First-principles data

With r2SCAN, we obtain for Rh₂GeSb in #11 (remark: metallic, and in good metals electrons carry most of the heat) a bulk-to-shear modulus ratio of 2.15, a longitudinal speed of sound of 5.16 km s⁻¹, a vt of 2.76 km s⁻¹, an average sound velocity of 3.09 km s⁻¹, a Debye temperature θD of 358 K and a minimum phonon thermal conductivity of 0.90 W/(m·K). Calculations on K3TbCl6 in P21/c with r2SCAN+rVV10 yield a me* of 14.00 m_e. Calculations on ZrCoIn in #189 with r2SCAN yield a spectral reflectance R(λ) at 450 nm of 53 %, a spectral reflectance R(λ) at 550 nm of 56 %, a spectral reflectance R(λ) at 633 nm of 55 % and a spectral reflectance R(λ) at 650 nm of 55 %. With r2SCAN+rVV10, we obtain for a (010) slab of CdZn₄Se₄S in #44 a surface formation energy of 0.5 J/m2. Calculations on K₂PdI₂Br₂ in #25 with HSE06 yield a computed lowest direct bandgap of 1.95 eV, a computed band gap with SOC of 1.64 eV and a computed minimum direct band gap with spin-orbit coupling of 1.87 eV. With r2SCAN, we obtain for Ca₂PtAu₃Sn₄ in #115 an interband contribution to ε2 at 0.5 eV of 63, an interband contribution to ε2 at 0.75 eV of 35, an interband contribution to ε2 at 1 eV of 25, an interband contribution to ε2 at 1.25 eV of 22, an interband contribution to ε2 at 1.5 eV of 12 and an interband contribution to ε2 at 2 eV of 12. With r2SCAN, we obtain for AuRhTeO₆ in #163 a formation energy from the elements of -0.7 eV/atom. With r2SCAN+U, we obtain for Li₄V₅O₁₀ in #1 an electron effective mass along [101] of 5.0 m_e and an electron effective mass along a direction 24° from [101̄] of 39 m_e. Calculations on the Mg₀.₁₈₇₅Zn₀.₈₁₂₅O/ZnO interface, strained to Al₀.₂₅Ga₀.₇₅N (0001) with HSE06 + spin-orbit coupling yield a conduction band offset (ZnO relative to Mg₀.₁₈₇₅Zn₀.₈₁₂₅O) of -0.244 eV, a computed bandgap of Mg₀.₁₈₇₅Zn₀.₈₁₂₅O of 2.84 eV and a computed bandgap of ZnO of 2.45 eV. Calculations on MnTiSiO₅ in #15 with r2SCAN+U yield a computed lowest direct bandgap of 2.72 eV. Calculations on Li₂AgBrCl₂ in #36 with HSE06 yield a computed lowest direct bandgap of 4.63 eV and a computed band gap with SOC of 4.38 eV. With HSE06 + spin-orbit coupling, we obtain for Nb₂Rh₂GaSb in #122 a relaxation-time-normalized electrical conductivity of the undoped crystal parallel to the a axis at 600 K of 0.0012 ×10¹⁸ per Ω m s, a relaxation-time-normalized electrical conductivity of the undoped crystal parallel to the a axis at 900 K of 0.042 ×10¹⁸ per Ω m s, a conductivity-to-relaxation-time ratio (undoped, c direction, 600 K) of 0.00054 ×10¹⁸ per Ω m s and a conductivity-to-relaxation-time ratio (undoped, c direction, 900 K) of 0.021 ×10¹⁸ per Ω m s. Calculations on TiCo₃Ga₂ in #123 with r2SCAN yield a g(EF) of 0.29 per eV per atom. Calculations on Mg₃TaRh₄ in #166 with r2SCAN (remark: metallic, and in good metals electrons carry most of the heat) yield an electronic thermal conductivity from the Wiedemann–Franz law at 300 K of 75 W/(m·K), a bulk-to-shear modulus ratio of 1.97, a longitudinal speed of sound of 5.37 km s⁻¹, a vt of 2.95 km s⁻¹, an average sound velocity of 3.29 km s⁻¹, a Debye temperature θD of 398 K and a minimum phonon thermal conductivity of 1.0 W/(m·K). Calculations on LiSr₃TaO₆ in #167 with HSE06 yield a V/N of 14 A^3/atom. Calculations on Sr₂CuCrO₃S in #129 with r2SCAN yield a bulk-to-shear modulus ratio of 1.67, a longitudinal speed of sound of 5.96 km s⁻¹, a vt of 3.44 km s⁻¹, an average sound velocity of 3.82 km s⁻¹, a Debye temperature θD of 465 K and a minimum phonon thermal conductivity of 1.2 W/(m·K). With r2SCAN+rVV10, we obtain for Zr₂Sb₂S₇ in #44 an E_above_hull of 88 meV/atom, a cohesive energy of 4.59 eV/atom, a density ρ of 3.83 g cm⁻³ and a ΔHf (incl. SOC) of -1.033 eV/atom. With r2SCAN+rVV10, we obtain for Sr₂CaZn₂Ge₂ in #166 a M_tot (monolayer) of 1.88 μB per formula unit, a layer thickness between outermost atomic planes of 8.41 angstrom, a lattice strain on going from bulk to free-standing monolayer of 0.2 %, a stacking period per layer in the parent crystal of 12.23 angstrom and a shortest interatomic distance between layers of 4.47 angstrom. With r2SCAN + spin-orbit coupling, we obtain for holes in Cu₂CdGeSe₂S₂ in #5 (remark: The undoped crystal's own electrons and holes change the coefficient by 10 μV/K or more up to 10¹⁸ per cm³ at 600 K and up to 10¹⁹ at 900 K, and the second set's often at heavier doping and lower temperature too. Those values, of which some even have their sign reversed, hang on the gap, and on giving electrons and holes the same relaxation time. r2SCAN usually makes a gap too narrow. HSE06 gives these bands a gap of 1.18 eV) a thermopower at 900 K for a doping level of 1e+18 cm⁻³ of -127 μV K⁻¹, a thermopower at 900 K for a doping level of 1e+19 cm⁻³ of 264 μV K⁻¹, a thermopower at 900 K for a doping level of 1e+20 cm⁻³ of 349 μV K⁻¹ and a thermopower at 900 K for a doping level of 1e+21 cm⁻³ of 173 μV K⁻¹. With r2SCAN, we obtain for ordered Hf₀.₅Ti₀.₅Pd₂ in #12 a modulus of rigidity of 49.1 GPa, a Young's modulus of 134 GPa, a lateral contraction ratio ν of 0.37, a density ρ of 11.3 g cm⁻³, a bulk modulus under hydrostatic loading of 170 GPa and a universal anisotropy index A^U of 3.2. With r2SCAN+rVV10, we obtain for amorphous 85SiO₂·15SrO (remark: a learned potential made the glass) a density ρ of 2.67 g cm⁻³. With r2SCAN, we obtain for Ba₂PtF₆ in #64 (remark: without LO-TO splitting) a highest optical phonon frequency at Γ of 549 cm^-1. With r2SCAN+D3(BJ), we obtain for BaAl₂B₂O₇ in #155 an average ε∞ of 2.411, a mean long-wavelength refractive index of 1.553 and an optical anisotropy Δn (ne − no) of -0.076. In the lab, BaAl2B2O7 (R32) shows an electronic permittivity of 2.3 (along c, square of the refractive index at the longest measured wavelength). With r2SCAN+rVV10, we obtain for a self-trapped hole in CsTmZnSe3 in Cmcm (remark: no self-trapped carrier was found) a stabilisation energy of the self-trapped state of 0.00 eV. With r2SCAN+rVV10, we obtain for SbOF in #129 a V/N of 14 A^3/atom. In the lab, SbOF (Pnma) shows a volume of 16.62 Å³/atom (diffraction). Calculations on Zr₂Ru₅AlSi₂ in #127 with r2SCAN yield a CIE L* of 76, an a* (CIELAB colour) of 3, a b* value of 0.00 and a colour coordinate C* (CIELAB) of 3. With HSE06, we obtain for HfRuFeSi in Imm2 a highest Gamma-point phonon wavenumber of the calculated cell of 331.4 cm^-1. Calculations on Fr₂RbGdF₆ in #225 with r2SCAN yield a net spin moment of 0.7 μB per atom. With r2SCAN+rVV10, we obtain for Ba₂YMg₂Bi₄ in #12 an unscreened free-carrier plasma energy ħω_p of 2.34 eV, a minimum Drude plasma frequency over polarization directions of 0.46 eV, a lowest plasmon energy of 10.62 eV, a solar absorptance αs (opaque) of 59 %, a VLT (10 nm film) of 29 % and a spectral width of the indefinite-permittivity range of 0.62 eV. With r2SCAN with HSE06's shift, we obtain for a-Ge₂₅Sb₉Te₄₀Se₂₆ (remark: a learned potential made the glass) an index of refraction (n) for 1550 nm light of 3.593. Calculations on monoclinic ZrO₂(111̄)/Sr₄P₂O(001) with r2SCAN+rVV10 yield a work per unit area to separate the interface into two free surfaces of 0.840 J/m2, a shortest interfacial contact distance of 2.45 angstrom and an interface dipole (ID) of 0.649 eV. Calculations on Ti substituting for Ca in CaNiAsN in P4/nmm (1 in 8) with HSE06 yield a DOS within ~0.4 eV of EF of 0.269 states/eV per atom.